DFT results

Task: estimate the PBE result for TaOsSb [F-43m].
Answer: mean atomic volume 20.1 Å3/atom

Task: estimate the PBE result for Fe5Ir3 [Im-3m].
Answer: mean atomic volume 13.1 Å3/atom

Q: What does PBEsol give for C15 Laves phase BaRh2?
A: The mean atomic volume is 19.5 Å3/atom.

As measured, Sn (I41/amd) has a volume of 27.05 Å³/atom (diffraction).
Q: What does PBEsol give for β-Sn [I41/amd]?
A: The mean atomic volume is 26.9 Å3/atom.

Task: estimate the r²SCAN+U result for Ni2V4O13 [C2/m].
Answer: mean atomic volume 13.8 Å3/atom

Experimentally, TeO2 (P41212) has a volume of 14.66 Å³/atom (diffraction).
Q: What does r²SCAN give for TeO2 [Ia-3]?
A: The mean atomic volume is 16.0 Å3/atom.

As measured, B2H6 (P21/c) has a volume of 9.92 Å³/atom (diffraction).
Q: What does r²SCAN+D4 give for diborane [Cmce]?
A: The mean atomic volume is 9.6 Å3/atom.

Task: estimate the HSE06 result for Li2BeSiS4 [I-4].
Answer: mean atomic volume 17.7 Å3/atom

Q: What does r²SCAN give for CuTa(BO3)2 [R-3]?
A: The mean atomic volume is 9.9 Å3/atom.

Task: estimate the r²SCAN+rVV10 result for BaBe2P2 [I4/mmm].
Answer: mean atomic volume 17.9 Å3/atom

Q: What does r²SCAN+U give for cesium scandium molybdate [P-3m1]?
A: The mean atomic volume is 19.9 Å3/atom.

Task: estimate the LDA result for In2AlN3 [Imm2].
Answer: mean atomic volume 13.4 Å3/atom

Q: What does r²SCAN+U give for Sr2CrO3 [Cmcm]?
A: The mean atomic volume is 15.6 Å3/atom.

Measurements on Be4TeO7 (F-43m) find a volume of 9.06 Å³/atom (diffraction).
Q: What does HSE06 give for Be4TeO7 [F-43m]?
A: The mean atomic volume is 9.0 Å3/atom.

Measurements on BP (F-43m) find a volume of 11.68 Å³/atom (diffraction).
Q: What does PBE+D3 give for BP [Fm-3m]?
A: The mean atomic volume is 9.8 Å3/atom.

Q: What does PBEsol give for Rh2AlGe2 [P-3m1]?
A: The mean atomic volume is 15.4 Å3/atom.